DFT results

| Formula | Symmetry | System | Functional | Volume [Å³ per atom] | lab value |
|---|---|---|---|---|---|
| tetragonal Cd1 Pb6 S7 | I4/mmm, #139 | +1% isotropic strain within the (001) plane | r²SCAN | 26 | - |
| triclinic B1 Co7 Cs16 F1 Li16 O31 | P1, #1 | - | r²SCAN+U | 17 | - |
| orthorhombic Ba3 Fe2 O5 | Immm, #71 | - | CHGNet 0.3.0 (machine-learned potential) | 18 | - |
| cubic Au1 Zn1 | P2₁3, #198 | - | PET-OMat-S (machine-learned potential) | 16 | Au1 Zn1 (Pm-3m): volume = 15.48 Å³/atom (diffraction) |
| SnS2 | I-42d | - | PET-OMat-S (machine-learned potential) | 31 | - |
| tetragonal C14 Cs1 Sc19 | I4/m, #87 | - | r²SCAN | 16 | - |
| monoclinic Cd1 Cu2 S1 Se1 Si1 Te2 | Cm, #8 | - | r²SCAN | 24 | - |
| RbLuP2S6 | P-1 | - | r²SCAN | 25 | - |
| rhombohedral Ge3 Si2 | R3m, #160 | at 6 GPa | PET-OMAD-S (machine-learned potential) | 20 | - |
| tetragonal Cd3 S4 Zn1 | I4̄2m, #121 | - | r²SCAN+rVV10 | 23 | - |
| orthorhombic Ag2 F7 K3 | Ccce, #68 | - | r²SCAN | 17 | volume = 17.08 Å³/atom (293 K, diffraction) |
| orthorhombic Ga1 In2 Pd5 | Pbam, #55 | - | r²SCAN | 16 | - |
| hexagonal Pb2 Po1 S1 | P6₃/mmc, #194 | - | r²SCAN | 32 | - |
| monoclinic Fe3 Mo6 N2 Rh1 | P2₁, #4 | - | r²SCAN | 13 | - |
| AgBiF4 | I41/amd | +1.6% biaxial strain in the (001) plane | PBEsol | 15 | - |
| monoclinic Bi1 Ni2 Sb1 Sr1 | P2₁/m, #11 | - | r²SCAN | 22 | - |
| monoclinic F6 Sn1 Ti1 | P2/c, #13 | - | r²SCAN+rVV10 | 15 | - |
| monoclinic As4 Se3 Y8 | C2/m, #12 | - | r²SCAN+rVV10 | 25 | - |
| Mn2Pd6Pt | C2/m | - | r²SCAN | 15 | - |
| rhombohedral H6 Ir1 Y1 | R3̄m, #166 | - | PBEsol | 8 | - |
| AlSiTe3 | P-31m | - | r²SCAN | 31 | - |
| Hf2TiSSe5 | Cm | at 1.5 GPa | r²SCAN+D3(BJ) | 23 | - |
| Mg5Zn6Al | Immm | - | r²SCAN | 17 | - |
| orthorhombic Lu2 Ni1 Zn1 | Amm2, #38 | - | HISS | 21 | - |
| monoclinic Cr1 Lu1 O4 | C2/c, #15 | - | r²SCAN | 11 | Cr1 Lu1 O4 (I41/amd): volume = 12.71 Å³/atom (diffraction) |
| tetragonal Au1 Ba4 Pt2 | I4̄2d, #122 | - | r²SCAN | 34 | - |
| BaCu2O3 | Cmmm | +0.5% biaxial strain in the (001) plane | SevenNet-0 (machine-learned potential) | 16 | - |
| VMo3N4 | P-6m2 | - | r²SCAN | 10 | - |
| orthorhombic Al1 As3 In3 Sb1 | Pmm2, #25 | at 2 GPa | r²SCAN | 28 | - |
| monoclinic Cl1 La4 O8 P1 Si2 | P2₁, #4 | - | r²SCAN+rVV10 | 18 | - |
| HfNbSi2P2 | P4mm | - | r²SCAN | 16 | - |
| monoclinic Ga4 Mg1 O7 | C2/c, #15 | at 1.5 GPa | PBEsol | 12 | - |